Calculated properties

A15 IrTi3 by optB86b-vdW => mean atomic volume 15.4 Å^3/atom [measured: volume = 15.64 Å³/atom (diffraction)]
rhombohedral Bi2SnTe4 in R-3m, T/K = 300 by r2SCAN+rVV10 => frequency ω at which the normalized cumulative κL of 100 nm grains reaches 50% 34 cm⁻¹, frequency ω at which the normalized cumulative κL of 100 nm grains reaches 90% 97 cm⁻¹
monoclinic La3O10Os2 in C2/m by DFT-r2SCAN => cohesive energy Ec including the spin-orbit interaction 6.25 eV atom⁻¹
cubic BaSi2 in P4332 by vdW-DF3-opt1 => calculated energy of the lowest unoccupied state relative to the highest occupied state 0.015 eV
rhombohedral AlNTi2 in R-3m by r2SCAN+rVV10 => mean atomic volume 13.1 Å^3/atom
cubic ordered CdTe0.25Se0.75(210) slab in P-43m, outermost layer a half-occupied layer of Se, subsurface Cd, Te (out of TeSe) and Cd, from the bulk band edges by r2SCAN+rVV10 => surface electron affinity (EA) 5.43 eV
tetragonal Ac2H5 in I41/amd by DFT-r2SCAN => absorption cross section per particle volume (C_abs/V) for a small sphere immersed in water, 400 to 700 nm 15 μm²/μm³, absorption cross section per particle volume (C_abs/V) for a small sphere immersed in water, 700 to 1350 nm 8.0 μm²/μm³
rhombohedral BiFeO3 in R3m by r2SCAN with spin–orbit coupling => magneto-crystalline anisotropy energy density K_MCA 0.64 MJ/m³, magnetocrystalline anisotropy (MCA) 0.26 meV per magnetic atom